First-principles data

formula  space group  case  functional  remark  result  observed
As2 W1  #12  (001) plane strained biaxially by -1%  DFT (r2SCAN)  -  lowest optical phonon at the zone centre (negative if imaginary) 123.7 cm⁻¹  -
Ba2 O6 Pd1 Te1  #87  -  G0W0@r²SCAN, before the exciton  -  computed band gap by G0W0, before the exciton 2.05 eV  -
ScTiO  P4/nmm  neutral Sc vacancy, 24-atom cell  PBEsol+DMFT  -  largest lasting moment of a d shell in the paramagnet 0.207 μB; largest instantaneous moment of a d shell 1.654 μB  -
Ba2 P2 S6  #14  -  r²SCAN+rVV10  -  mean phonon frequency (Ba) 81 cm-1; mean phonon frequency (P) 420 cm-1; mean phonon frequency (S) 235 cm-1  -
Si  #206  +1.2% strain applied along the [111] axis  DFT (r2SCAN)  -  volume 18 Å³ per atom  unstrained Si (Ia-3): volume = 18.26 Å³/atom (diffraction)
C2 Ca1 N2 S2  #15  O_N center  r²SCAN with HSE06 band edges  -  transition level above valence band (+1/-1) 2.21 eV; transition level below conduction band (+1/-1) 2.38 eV; transition level above valence band (-1/-2) 3.92 eV; transition level below conduction band (-1/-2) 0.68 eV  -
Au6Zn  R-3m  -  DFT (r2SCAN)  -  mean interband ε2 from 800 to 2500 nm 6.8  -
Al4 Co1 Rh2  #123  -  DFT (r2SCAN)  -  states at the Fermi level 0.37 per eV per atom  -
MnCoAl12  Amm2  (011) surface, ending in Al over 2 Al, 2 Al, Al and Mn  DFT (r2SCAN)  -  work function 4.1 eV  -
amorphous Si66Ba34 oxide  -  -  r²SCAN+rVV10  a learned potential made the glass  density 3.670 g/cm³; Young's modulus 56.138 GPa; mean coordination of the cations 5.220; mean bond length 2.206 Å; formation energy -3.136 eV/atom  -
YCrO4  I4122  -  GW (G0W0@r²SCAN)  -  distance between the two spins' valence tops 2.82 eV; distance between the two spins' conduction bottoms 0.53 eV; quasiparticle weight at valence top 0.65; quasiparticle weight at conduction bottom 0.66  -
Ge2VF8  C2/m  neutral F vacancy (next to 1 V), 33-atom cell  HSE06+D3(BJ)  doubtful  computed widest gap near the Fermi level 1.791 eV  -